Simulation summary

With rSCAN, we obtain for AlB2-type tantalum diboride a density of states N(E) averaged over approximately EF ± 0.4 eV of 0.315 states/eV per atom.
Calculations on rock-salt titanium(IV) carbide with MS2 yield a density of states N(E) averaged over approximately EF ± 0.4 eV of 0.136 states/eV per atom.
With GGA-PBEsol, we obtain for ordered Hf₀.₅Ti₀.₅H₂ (P4/mmm) a density of states N(E) averaged over approximately EF ± 0.4 eV of 0.307 states/eV per atom, a Voigt–Reuss–Hill shear modulus of 35.42 GPa, a Hill-averaged Young's modulus of 98.62 GPa, a highest Γ-point phonon frequency of the simulation cell of 1397 cm-1, a TiH₂–HfH₂ mixing energy (I4/mmm endmembers as reference) of 2.609 meV per atom and a Poisson's ratio νH in the Hill approximation of 0.392.
Calculations on CsHfF₃ (Pm3̄m) with GGA-PBE yield a density of states N(E) averaged over approximately EF ± 0.4 eV of 0.823 states/eV per atom, a stiffness matrix element C11 of 111.2 GPa, a stiffness matrix element C12 of 40.82 GPa and a stiffness matrix element C44 of -7.08 GPa.
Calculations on rock-salt columbium carbide with r²SCAN yield a density of states N(E) averaged over approximately EF ± 0.4 eV of 0.351 states/eV per atom, an intraband plasma frequency ωp (isotropic average) of 7.661 eV and a bulk resistivity × MFP, directional mean of 7.148 10⁻¹⁶ Ω m².
Calculations on Ta₂NbC₂Si (I4mm) with GGA-PBEsol yield a density of states N(E) averaged over approximately EF ± 0.4 eV of 0.340 states/eV per atom.
With RPBE, we obtain for a sheet of TiSe2 a density of states N(E) averaged over approximately EF ± 0.4 eV of 0.268 states/eV per atom.
With GGA-PBEsol, we obtain for TaTiGeSi₃ (C2) (remark: doubtful: the average over energy may be far from the value at the Fermi level itself, and can even change the other way) a density of states N(E) averaged over approximately EF ± 0.4 eV of 0.303 states/eV per atom.
Calculations on GeSiCSn (P3m1) with GGA-PBE yield a density of states N(E) averaged over approximately EF ± 0.4 eV of 0.172 states/eV per atom.
Calculations on fcc copper with r²SCAN yield a density of states N(E) averaged over approximately EF ± 0.4 eV of 0.299 states/eV per atom.
Calculations on ruthenium monoaluminide (R3̄m) with GGA-PBEsol yield a density of states N(E) averaged over approximately EF ± 0.4 eV of 0.729 states/eV per atom, a Voigt–Reuss–Hill shear modulus of 114.0 GPa, a Hill-averaged Young's modulus of 291.6 GPa, a stiffness matrix element C11 of 385.2 GPa, a stiffness matrix element C12 of 145.3 GPa and a stiffness matrix element C13 of 130.1 GPa. Experimentally, RuAl (Pm-3m) has a shear modulus of 106 GPa (polycrystal, experimental column of Table 8) and a Young's modulus of 267 GPa.
With GGA-PBEsol, we obtain for PtNi3Si4 (Pm) (-2.4% biaxial strain in the (001) plane) a density of states N(E) averaged over approximately EF ± 0.4 eV of 0.301 states/eV per atom, an elastic strain energy of 14.62 meV per atom and an average of the two in-plane principal stresses (tension taken as positive) of -7.695 GPa.
With PBE+D3(BJ), we obtain for a neutral Se interstitial in Pt2S2SeTe (Pm) (24-atom cell) (remark: doubtful: the k-mesh, or the interpolation on it, may be too coarse) a density of states N(E) averaged over approximately EF ± 0.4 eV of 0.289 states/eV per atom.
Calculations on rock-salt ScN (Fm-3m) with WC yield a density of states N(E) averaged over approximately EF ± 0.4 eV of 0.040 states/eV per atom.
With r²SCAN, we obtain for AuAlGa (F4̄3m) (1/1 SL) a density of states N(E) averaged over approximately EF ± 0.4 eV of 0.276 states/eV per atom, a Voigt–Reuss–Hill shear modulus of 30.73 GPa, a Hill-averaged Young's modulus of 84.29 GPa, a highest Γ-point phonon frequency of the simulation cell of 230.5 cm-1, an intraband plasma frequency ωp (isotropic average) of 8.040 eV and a bulk resistivity × MFP, directional mean of 10.03 10⁻¹⁶ Ω m².
Calculations on SrCaC2As4 (Pmmm) with GGA-PBEsol yield a density of states N(E) averaged over approximately EF ± 0.4 eV of 0.219 states/eV per atom.
With r²SCAN, we obtain for CoIrNi₂Si₈ (R3̄m) (+2% [0001] uniaxial strain, lateral dimensions fixed) a density of states N(E) averaged over approximately EF ± 0.4 eV of 0.191 states/eV per atom.
Calculations on TaV₃ (Fm3̄m) with GGA-PBEsol yield a density of states N(E) averaged over approximately EF ± 0.4 eV of 1.548 states/eV per atom, a Voigt–Reuss–Hill shear modulus of 39.69 GPa, a Hill-averaged Young's modulus of 111.5 GPa, a highest Γ-point phonon frequency of the simulation cell of 248.0 cm-1, a mixing enthalpy (reference states: V and Ta, both in space group Im3̄m) of 47.40 meV per atom and a Poisson's ratio νH in the Hill approximation of 0.405.
Calculations on BiTiO₃ (R3m) with r²SCAN yield a density of states N(E) averaged over approximately EF ± 0.4 eV of 0.555 states/eV per atom.